CuSbOSe [Pmc2₁, orthorhombic] by r2SCAN => ΔEf -0.7 eV atom⁻¹
spinel tritin tetranitride by r2SCAN+rVV10 => ΔEf 0.0 eV atom⁻¹
Fr2RbAt3 [P-3m1] by r2SCAN+rVV10 => ΔEf -1.5 eV atom⁻¹
UCaBa₂O₆ [P2₁/c, monoclinic] by r2SCAN => ΔEf -3.4 eV atom⁻¹; vs experiment: UCaBa2O6 (perovskite type): formation enthalpy = -3295.8 kJ/mol (298.15 K, solution calorimetry)
GaWMn₂ [Fm3̄m, cubic] by r2SCAN => ΔEf 0.0 eV atom⁻¹
Sn₅In [Cmmm, orthorhombic] by r2SCAN => ΔEf 0.2 eV atom⁻¹
Ru₅MgY₂Si₂ [P4/mbm, tetragonal] by r2SCAN => ΔEf -0.5 eV atom⁻¹
Co₃Rh₃Ir₃V₂Ta [P1̄, triclinic] by SevenNet-l3i5 (machine-learned potential) => ΔEf -0.4 eV atom⁻¹
CF-type calcium monoaluminate by SevenNet-0 (machine-learned potential) => ΔEf -3.0 eV atom⁻¹; vs experiment: CaAl2O4 (P21/c): formation enthalpy = -2326.3 kJ/mol (298.15 K)
calcium metaborate(I) by r2SCAN => ΔEf -2.9 eV atom⁻¹; vs experiment: formation enthalpy = -2077 kJ/mol (298 K)
LaCu10In [Pmmm] by r2SCAN => ΔEf -0.1 eV atom⁻¹
Eu₄AsS₃ [I4/mmm, tetragonal] by r2SCAN+rVV10 => ΔEf -2.2 eV atom⁻¹
MgGeZn₂O₄ [Pmm2, orthorhombic] by LDA => ΔEf -1.9 eV atom⁻¹
NbW₂TiC₄ [Pmm2, orthorhombic] by PBEsol => ΔEf -0.4 eV atom⁻¹
PtTiGe [P6̄2m, hexagonal] by PBEsol => ΔEf -0.8 eV atom⁻¹
BiSr₂BaI₃ [P3₁21, trigonal] by HSE06 => ΔEf -1.7 eV atom⁻¹
IrMn₂B₅ [P3̄m1, trigonal] by r2SCAN => ΔEf -0.2 eV atom⁻¹
Ga4PAsSb2 [P-4m2] by r2SCAN => ΔEf -0.3 eV atom⁻¹
AlB₅N₃P₃ [Amm2, orthorhombic] by r2SCAN+rVV10 => ΔEf -0.3 eV atom⁻¹
Mo₂Hf [I4/mmm, tetragonal] by r2SCAN => ΔEf -0.1 eV atom⁻¹; vs experiment: Mo2Hf (Fd-3m): formation enthalpy = -19.2 kJ/mol (powder, high-temperature direct synthesis calorimetry)
NaLi3Sr2Te4 [Cm] by PBEsol => ΔEf -1.3 eV atom⁻¹
InAgAuPd [I4̄m2, tetragonal] by r2SCAN-L => ΔEf -0.3 eV atom⁻¹
Mn₂SrSi₂ [I4/mmm, tetragonal] by r2SCAN => ΔEf -0.5 eV atom⁻¹
Ti2RhPdCu2Al2 [P-4m2] by r2SCAN => ΔEf -0.6 eV atom⁻¹